Calculated properties

Within r2SCAN + spin-orbit coupling, electrons in SrTa2V2O11 [Cm] is found to have a Seebeck coefficient at 600 K and a carrier concentration of 1e+18 cm⁻³ of -624 uV/K, a Seebeck coefficient at 600 K and a carrier concentration of 1e+19 cm⁻³ of -426 uV/K, a Seebeck coefficient at 600 K and a carrier concentration of 1e+20 cm⁻³ of -238 uV/K and a Seebeck coefficient at 600 K and a carrier concentration of 1e+21 cm⁻³ of -106 uV/K.

Within r2SCAN meta-GGA, Bi$_2$CuTaO$_6$ [P2$_1$/c] is found to have a zz component of the Bi electric-field-gradient tensor in its principal axis system of -41.1 ×10²¹ V/m², a quadrupole asymmetry parameter for bismuth of 0.30, an absolute value of the nuclear quadrupole coupling constant of bismuth of 419 MHz, a frequency of the uppermost Bi NQR line of 69.3 MHz, a zz component of the Cu electric-field-gradient tensor in its principal axis system of 11.9 ×10²¹ V/m² and a quadrupole asymmetry parameter for copper of 0.36.

Ta$_2$NbMo$_6$ [C2/m] was studied in DFT (PBEsol), where its formation energy equals -0.11 eV per atom.

Within r2SCAN meta-GGA, SrNbAsO$_6$ [P312] is found to have a max. EO coefficient r$_{ij}$ of 5.01 pm/V, a (n³r)_max of 42.8 pm/V and a largest n³r divided by the dielectric constant along the field of 2.58 pm/V.

Sr$_3$V$_2$O$_8$(0001) with a Ba$_3$P$_2$O$_8$(0001) overlayer was studied in r2SCAN+rVV10 with HSE06 band edges, where its hole barrier from Ba$_3$P$_2$O$_8$ into Sr$_3$V$_2$O$_8$ equals -0.191 eV and its electron barrier from Sr$_3$V$_2$O$_8$ into Ba$_3$P$_2$O$_8$ equals 1.63 eV.

NaYGeCl$_6$ [P-31c] was studied in r2SCAN+rVV10, where its absolute value of the nuclear quadrupole coupling constant of chlorine equals 13.0 MHz and its frequency of the uppermost Cl NQR line equals 7.03 MHz.

CrPd$_5$Pt$_2$ [Pbam] was studied in r2SCAN meta-GGA, where its Cr 3d PDOS per atom integrated over occupied states equals 4.8, its mean energy of the filled chromium 3d states measured from the Fermi level equals -2.02 eV, its Pd 4d PDOS per atom integrated over occupied states equals 9.3, its mean energy of the filled palladium 4d states measured from the Fermi level equals -2.77 eV, its Pt 5d PDOS per atom integrated over occupied states equals 9.0 and its mean energy of the filled platinum 5d states measured from the Fermi level equals -3.14 eV.

Within r2SCAN meta-GGA, Ir$_4$Ag$_2$B$_3$ [Amm2] is found to have a modulus of elasticity in shear of 86.8 GPa, an elastic modulus of 230 GPa, a Poisson coefficient of 0.33, a density of 15 g cm⁻³, an incompressibility K of 215 GPa and an A^U of 0.91.

CuRh$_3$O$_6$ [R3] was studied in r2SCAN+U, where its site-projected magnetic moment of Cu equals 0.65 Bohr magnetons.

Within r2SCAN meta-GGA, the (001) surface of NiIr [C2/m] (ending in Ni over Ir) is found to have a specific surface energy of 2.65 J/m^2.

Within r2SCAN+U, ZrWO$_4$ [I4$_1$/amd] (at T = 600 K) is found to have an ω at 50% κ$_{ph}$ accumulation (100 nm grains) of 137 cm-1 and an ω at 90% κ$_{ph}$ accumulation (100 nm grains) of 430 cm-1.

infinite-layer LaNiO$_2$ was studied in revTPSS (remark: in its own antiferromagnetic order), where its net magnetization equals 0.00 μB/atom.

Within r2SCAN meta-GGA, LiCeCu$_2$P$_2$ [P-3m1] is found to have an interband contribution to ε$_2$ at 0.5 eV of 4.7, an interband contribution to ε$_2$ at 0.75 eV of 3.6, an interband contribution to ε$_2$ at 1 eV of 7.5, an interband contribution to ε$_2$ at 1.25 eV of 13, an interband contribution to ε$_2$ at 1.5 eV of 17 and an interband contribution to ε$_2$ at 2 eV of 18.

MgGa2SeS2Te [P1] was studied in HSE06 hybrid DFT (remark: doubtful: it includes the strain energy of another functional's geometry), where its alloy formation enthalpy from the P1 parent compounds MgGa$_2$Se$_3$Te and MgGa$_2$S$_3$Te equals 1.879 meV atom⁻¹.

The (102) surface of KSn2Cl5 [I4/mcm] (ending in Sn over Cl, from the bulk band edges) was studied in r2SCAN+rVV10, where its surface ionization energy equals 6.26 eV.

Within r2SCAN meta-GGA, Er$_3$NiGaS$_7$ [P6$_3$] is found to have an ab-plane hole mass of 1.8 m_e and a hole mass parallel to the c-axis of 4.0 m_e.

Within r2SCAN meta-GGA, Hf$_3$Co$_4$Zn [R-3m] is found to have an atomic volume of 14.6 Å³ per atom.

Within r2SCAN meta-GGA, Ti→W substitution at the TiC(111)∥4H-SiC(0001) interface (3.05×10¹⁴ cm⁻²) (remark: an idealized interface; this method failed its lab check on Si and Ge) is found to have an energy difference ΔE for Ti-site substitution in the first TiC atomic layer, measured from the main interface site of 0.38 eV, an energy of the impurity replacing Ti in the third atomic layer of TiC with respect to the main interface site of 0.00 eV and an energy at the Ti site in bulk TiC relative to the main interface site of 0.17 eV.

CdCo$_2$P$_2$ [I4/mmm] (+1.5% biaxial strain in (100), no Poisson relaxation) was studied in HSE06 hybrid DFT, where its D(E) averaged from about 0.2 eV below to about 0.2 eV above E$_F$ equals 0.316 states/eV per atom, its ΔE vs. the undeformed cell equals 7.114 meV atom⁻¹ and its mean in-plane stress σ$_∥$ (positive = tensile) equals 5.696 GPa.

ZrTi$_5$C$_6$ [P-3m1] was studied in r2SCAN meta-GGA, where its lattice constant a equals 3.112 Å, its lattice parameter c equals 15.21 Å, its density equals 5.241 g cm⁻³ and its mean NN distance equals 2.190 Å.

Within HSE06 hybrid DFT, NiN4H6O4 [C2/m] is found to have a calculated smallest valence-to-conduction band gap at the same k-point of 3.718 eV and a median optical transition energy of 9.076 eV.

Ag$_5$Zn$_2$Ga$_5$ [C2/m] was studied in r2SCAN meta-GGA, where its average Bader charge of Ag equals -0.22 e, its average Bader charge of Zn equals 0.19 e and its average Bader charge of Ga equals 0.14 e.

Within PBEsol+DMFT at 600 K with a fixed double counting, Tm3Fe4Ge4 [Immm] (remark: 4f levels left out) is found to have a proportion of states on the magnetic ions at the poorer edge of the DMFT band gap, defined as 0 if the gap is absent or set by a broad band of 0.00 %.

Within r2SCAN meta-GGA, La$_8$C$_3$N [P6$_3$mc] is found to have a net magnetization of 0.00 μB/atom.

Within rVV10+SOC, VSn$_2$S$_2$Se$_4$ [P3m1] is found to have a D(E) averaged from about 0.2 eV below to about 0.2 eV above E$_F$ of 0.493 states/eV per atom, a maximum site-projected spin moment of 1.431 Bohr magnetons and a maximum magnitude of the site-projected orbital moment of 0.038 Bohr magnetons.

Al vacancy in monoclinic GaAlO3 [C2/m] was studied in HSE06 hybrid DFT (remark: further charges may be stable), where its zero-phonon line (ZPL) for electron capture at q = -2 equals 3.03 eV, its structural relaxation energy after a defect of charge -2 captures an electron equals 1.37 eV, its mean phonon energy E$_{ph}$ for capture of an electron by the -2 charge state equals 66 meV, its lower limit of the Huang-Rhys parameter for electron capture at q = -2 equals 20.8, its configuration-coordinate crossing-point barrier for electron capture by the -2 charge state equals 0.50 eV and its PL peak position for radiative electron capture by the -2 charge state equals 1.66 eV.

Within r2SCAN meta-GGA, GaZr4N2S [P-6m2] is found to have an average Bader charge of Ga of -1.17 e, an average Bader charge of Zr of 1.65 e, an average Bader charge of N of -1.99 e and an average Bader charge of S of -1.47 e.

Within r2SCAN meta-GGA, RhAu7 [Fm-3m] is found to have a plasma frequency ω$_p$ of 4.87 eV, a r.m.s. Fermi speed of 4.93 ×10⁵ m/s and a ρλ of 11.8 ×10⁻¹⁶ Ω m².

Within PET-MAD-S 1.6 (machine-learned potential), Rb2Ag2SeTe [P-6m2] (-3% biaxial strain in the (10-10) plane, other dimensions held) is found to have a lowest ω$_{opt}$(Γ) (< 0 if imaginary) of 43.69 cm-1.

In4GaAs3Sb2 [R3m] (at 1.5 GPa) was studied in N12 (remark: without LO-TO splitting), where its highest phonon wavenumber at q = 0 (without LO–TO splitting) equals 225 cm-1.

Within HSE06 hybrid DFT, beryllium silicate [Cc] is found to have a calculated direct band gap of 6.81 eV, a density of 2.94 g cm⁻³ and an energy relative to the most stable decomposition products of 67 meV atom⁻¹. Experiment gives Be2SiO4 (R-3) a band gap of 8.5 eV (single crystal, 300 K, estimate from VUV reflection and luminescence excitation spectra). Experiment gives Be2SiO4 (phenazite, R-3) a density of 3 g/cm³ (298 K).

Within r2SCAN meta-GGA, YIr$_4$Zn$_8$ [I4/mmm] is found to have an average Bader charge of Y of 1.80 e, an average Bader charge of Ir of -1.07 e and an average Bader charge of Zn of 0.31 e.